First-principles data

PBE0 predicts that an oxygen divacancy (VO–VO) in quartz (SiO2) (space group #154) (remark: v_O–v_O(+4) may not be converged; v_O–v_O(+2) may not be converged) has a (2+/4+) CTL above the VBM of 2.69 eV.
HSE06 gives Rb2TiMoN4 (space group #82) a calculated smallest direct gap of 2.47 eV and a calculated band gap with SOC of 2.34 eV.
r2SCAN gives La3AgSiS7 (space group #173) a ρ_calc of 4.65 g cm⁻³, an E_hull (compound itself excluded from the hull) of -32 meV/atom and an E_coh per atom of 5.19 eV per atom.
Experiment gives Rb2CoCl4 (Pnma) a volume of 30.68 Å³/atom (diffraction). r2SCAN+U+rVV10 gives Rb2CoCl4 (space group #62) a volume of 29.3 Å^3/atom.
r2SCAN+rVV10 gives C10H30N4NiO6 (space group P-1) an energy separation between the spin-up and spin-down valence band maxima of 0.85 eV and a CBM offset between the two spin channels of 0.68 eV.
r2SCAN and r2SCAN+rVV10 predicts that C7H6N4Zn (space group #15) has a largest ωLO among the polar modes of 3212 1/cm.
BEEF-vdW predicts that a neutral Nb-site vacancy (VNb) (site 2 of 3) in Nb4WCr3N4 (space group #38) (24-atom cell) has an average DOS within approximately ±0.4 eV of the Fermi level of 0.447 states/eV per atom.
Measurements on VSi2 (P6422) find a = 4.562 Å (hexagonal) and a density of 4.7 g/cm³ (hexagonal). r2SCAN gives C40 VSi2 (space group P6422) an a-axis lattice constant of 4.534 angstrom, a c of 6.322 angstrom, a ρ_calc of 4.741 g cm⁻³, a mean NN distance of 2.472 angstrom and an average distance between Si and its 10 nearest neighbours of 2.561 angstrom.
r2SCAN predicts that Mn7SnN2 (space group #123) has a compression modulus of 103 GPa.
r2SCAN predicts that Y5Ru2Au (space group #140) has a Bader partial charge averaged over Y sites of 1.40 e, a Bader partial charge averaged over Ru sites of -2.31 e and a Bader partial charge averaged over Au sites of -2.40 e.
r2SCAN predicts that YPd4CuGa2 (space group #166) has an optical absorption per unit volume of a small spherical particle in water between 400 and 700 nm of 26 μm²/μm³ and an optical absorption per unit volume of a small spherical particle in water between 700 and 1350 nm of 4.5 μm²/μm³.
r2SCAN+rVV10 shifted to the HSE06 gap predicts that YAl3Cl12 (space group #151) has a direct absorption onset at α = 1 μm⁻¹ of 5.59 eV, a calculated E_onset − Eg of 0.04 eV, a direct absorption onset at α = 10 μm⁻¹ of 7.05 eV, a direct-transition absorption coefficient α(589 nm) of 0.00 per μm and a photovoltaic efficiency limit of a 0.5 μm film from direct optical transitions of 0.0 %.
LDA gives BaZn (space group #123) (remark: doubtful: it includes the strain energy of another functional's geometry) a formation energy of -0.08 eV per atom.
r2SCAN+rVV10 predicts that In3Se4 (space group #166) has an elongation of the equilibrium crystal shape of 1, an ECS flatness of 3.028, a fractional area of the dominant set of symmetry-equivalent faces on the Wulff polyhedron of 61 %, a mean specific surface energy of the Wulff polyhedron of 0.28 J/m², a 5 nm particle formation energy of -0.586 eV per atom and a sphericity of the Wulff shape of 0.73.
PBEsol+DMFT predicts that Sc2FeCo3 (space group R-3m) has a highest long-lived on-site d-electron moment in the paramagnetic (PM) phase of 1.448 μ_B, a maximum instantaneous local moment of a d shell of 2.181 μ_B and a mass enhancement factor of 2.411.
r2SCAN gives β-Y2Si2O7 (space group #12) a K/G of 2.38, a longitudinal acoustic velocity of 7.60 km s⁻¹, a shear sound velocity of 3.95 km s⁻¹, a mean sound velocity vm of 4.42 km s⁻¹, a θD of 559 K and a lower limit of lattice thermal conductivity of 1.6 W m⁻¹ K⁻¹.
r2SCAN gives Ca2GeO4 (space group Pbam) a low-frequency dielectric constant of 37.7.
r2SCAN predicts that YScW2C3 (space group Cm) has a compression modulus of 182 GPa.
r2SCAN+rVV10 predicts that La2SnTe (space group #166) has a g(EF) of 0.17 per eV per atom.
r2SCAN predicts that ScHf2Pd9 (space group #123) has an unscreened Drude plasma energy of 3.57 eV, a lowest bare plasma energy over all polarisations of 3.50 eV, a first (lowest) plasmon energy of 0.73 eV, a photon-energy span of the clear window above the plasmon of 0.00 eV, an opaque-surface solar absorptance α_sol of 47 % and a visible transmittance T_vis at a film thickness of 10 nm of 9 %.
r2SCAN predicts that La2Au3Al4Sb (space group #115) has an interband part of Im ε(ω) at a photon energy of 3 eV of 14 and an interband part of Im ε(ω) at a photon energy of 5 eV of 7.8.
r2SCAN+U predicts that Ba3GdFe2O9 (space group #156) has a Fe 3d orbital occupancy per atom of 5.6, an occupied Fe 3d band center relative to the valence band maximum of -5.93 eV, an O 2p orbital occupancy per atom of 5.0 and an occupied O 2p band center relative to the valence band maximum of -2.71 eV.
r2SCAN gives P on C's site next to vanadium (V, which isn't a vacancy) on Si's site in 4H-SiC (space group P63mc) a (+/2+) CTL above the VBM of 0.54 eV and a (0/+) CTL above the VBM of 1.26 eV.
r2SCAN predicts that Ca2ScRh4As3 (space group #115) (remark: metallic, and in good metals electrons carry most of the heat) has a K/G of 2.73, a longitudinal acoustic velocity of 5.18 km s⁻¹, a shear sound velocity of 2.57 km s⁻¹, a mean sound velocity vm of 2.88 km s⁻¹, a θD of 327 K and a lower limit of lattice thermal conductivity of 0.83 W m⁻¹ K⁻¹.